Simulation summary

GGA-PBE gives delafossite copper aluminum oxide [#166] ((0001) plane strained biaxially by +1%, remaining dimensions unchanged) a calculated band gap of 1.9 eV. r²SCAN+rVV10 predicts that matlockite-type lead fluorobromide has a calculated band gap of 2.9 eV. HSE gives Pb3Ti2O7 [Imm2] a calculated band gap of 3.3 eV. HSE gives ScAl3O6 [R3] a calculated band gap of 7.1 eV. r²SCAN+U+rVV10 gives Mn(OH)F2 [Imm2] a calculated band gap of 1.8 eV. GGA-PBEsol gives ZrHfCN [#123] a calculated band gap of 0.0 eV. r²SCAN predicts that CuSbF7 [#74] has a calculated band gap of 1.5 eV. HSEsol predicts that ordered GaP0.5As0.5 [#198] (lattice fixed to that of In2PAs) has a calculated band gap of 0.0 eV. In experiments on unstrained GaP0.5As0.5 (alloy, F-43m), the band gap is 2.0 eV (300 K). DD-RSH-CAM with spin-orbit coupling predicts that LiMgCd3P3 [#8] has a calculated band gap of 1.2 eV. GGA-PBEsol predicts that HfIr3 [#221] ((001) in-plane biaxial strain of -1.2%) has a calculated band gap of 0.0 eV. HSE predicts that rock-salt cesium fluoride has a calculated band gap of 7.3 eV. In the lab, it shows a band gap of 10.0 eV. GW (G₀W₀@PBE) predicts that cubic diamond (carbon) ((001) in-plane biaxial strain of +0.8%) has a calculated band gap of 5.2 eV. As measured, C (diamond, Fd-3m) has a band gap of 5.47 eV (undoped). HSE predicts that ordered Ba0.5Sr0.5TiO3 [#8] has a calculated band gap of 3.7 eV. In the lab, Ba0.5Sr0.5TiO3 (alloy, Pm-3m) shows an optical gap of 3.05 eV (film, spin-coated at 5500 rpm on Si(100), annealed 850 C, reflectance Tauc plot). GGA-PBEsol predicts that alpha-calcium fluoride has a calculated band gap of 7.2 eV. In experiments on it, the band gap is 12.2 eV (fluorite, low temperature). DD-r²SCANH predicts that HoO(IO3) [#29] (remark: 4f levels left out) has a calculated band gap of 4.8 eV. r²SCAN predicts that Ba2RhH6 [Fm-3m] has a calculated band gap of 0.0 eV. HSE predicts that monoclinic germanium arsenide has a calculated band gap of 0.9 eV. In the lab, it shows a band gap of 0.8 eV (monoclinic layered, single crystal, 77 K, scanning tunnelling spectroscopy). HSEsol gives SrY2Se4 [#12] a calculated band gap of 2.5 eV. HSE06@PBE gives the (010) ordered Sn0.5Si0.5O2 surface [#65] (t_film = 6.5 Å) a calculated band gap of 3.2 eV. DD-r²SCANH with spin-orbit coupling gives KSbSe2 [#15] a calculated band gap of 2.1 eV. WC gives zinc-blende beryllium selenide [#216] a calculated band gap of 2.5 eV. When it is measured, the band gap is 4.3 eV (adamantine, 300 K). PBEsol+SOC predicts that HfZrAlN3 [#107] has a calculated band gap of 0.0 eV. HSE gives Li2PbO3 (lithium metaplumbate) [#15] a calculated band gap of 2.4 eV. DD-RSH-CAM with spin-orbit coupling predicts that Tl3SbS3 [#160] has a calculated band gap of 1.7 eV. Measurements on it find a band gap of 1.8 eV. SCAN predicts that heazlewoodite (nickel subsulfide) has a calculated band gap of 0.0 eV. Measurements on Ni3S2 (R32) find a band gap of 0 eV (a metal, no gap). GW (G₀W₀@PBE) predicts that Cs3BrCl2 [P-3m1] has a calculated band gap of 7.3 eV. r²SCAN predicts that TaTiMo2 [#225] has a calculated band gap of 0.0 eV. r²SCAN+rVV10 predicts that Sr3OI3Cl [#11] has a calculated band gap of 3.2 eV. GGA-PBEsol gives TiGe2O6 [C2] a calculated band gap of 4.0 eV. r²SCAN gives zinc-blende indium phosphide [#216] (at 1 GPa) a calculated band gap of 1.1 eV. In the lab, InP (zinc blende, F-43m) at ambient pressure shows a band gap of 1.34 eV (300 K). HSE06+D3 predicts that NiS2 (nickel disulfide) [#58] has a calculated band gap of 1.8 eV. As measured, NiS2 (vaesite, Pa-3) has a band gap of 0.3 eV (300 K, approximate value). r²SCAN+U gives Cs2LiFeF6 [#225] a calculated band gap of 3.9 eV.